Computed values

| formula | space group | measured | method | result |
|---|---|---|---|---|
| RbBaTiTaO6 | R3m | - | r2SCAN | largest coupling of a longitudinal thickness vibration 55.4 %; largest longitudinal piezoelectric stress coefficient 7.49 C/m²; largest longitudinal piezoelectric voltage coefficient 135.3 mV m/N; hydrostatic piezoelectric coefficient 27.4 pC/N; least principal strain coefficient in a field along the polar axis 7.1 pC/N; largest coupling of a shear thickness vibration 97.2 % |
| lanthanum niobate | P2/c | LaNbO4 (C2/c): volume 13.95 Å³/atom (diffraction) | r2SCAN | volume 13.8 Å³ per atom |